composition & method & cell volume V \\
\hline
SrTlPS4 (Pnma, 28 atoms per cell, 293 K, diffraction) & experiment & 714 Å³, or 25.50 Å³ per atom \\
H2PbC4S4N4 (Pbca, 120 atoms per cell, 291 K, diffraction) & experiment & 1881 Å³, or 15.67 Å³ per atom \\
AsH5CNO2 (C2/c, Z = 8, 293 K, diffraction) & experiment & 794.9 Å³, or 9.94 Å³ per atom \\
CuFeCoGe2 (alloy, orthorhombic, CuFe2Ge2 type, Pmma, Z = 2, 300 K, powder XRD) & experiment & 131.8 Å³, or 13.18 Å³ per atom \\
AlAu4 (β', cP20, P213, Z = 4) & experiment & 331.4 Å³, or 16.57 Å³ per atom \\
PrZnAsO (P4/nmm, Z = 2, powder) & experiment & 146.8 Å³, or 18.35 Å³ per atom \\
HfMo2 (C15 Cu2Mg type, Fd-3m, 24 atoms per cell) & experiment & 432.1 Å³, or 18.00 Å³ per atom \\
CuC2S2O6F6 (P-1, 17 atoms per cell, diffraction) & experiment & 221.4 Å³, or 13.02 Å³ per atom \\
Ho2S3 (Pnma, Z = 4, X-ray powder diffraction) & experiment & 423.2 Å³, or 21.16 Å³ per atom \\
MnSi (B20, P213, 8 atoms per cell, 298 K) & experiment & 94.81 Å³, or 11.85 Å³ per atom \\
Cs2NaGaF6 (12L elpasolite, Cs2NaCrF6 type, R-3m, hexagonal axes, 60 atoms per cell) & experiment & 1012 Å³, or 16.86 Å³ per atom \\
C7H6AgF3N2O2 (P-1, 42 atoms per cell, 293 K, diffraction) & experiment & 457.7 Å³, or 10.90 Å³ per atom \\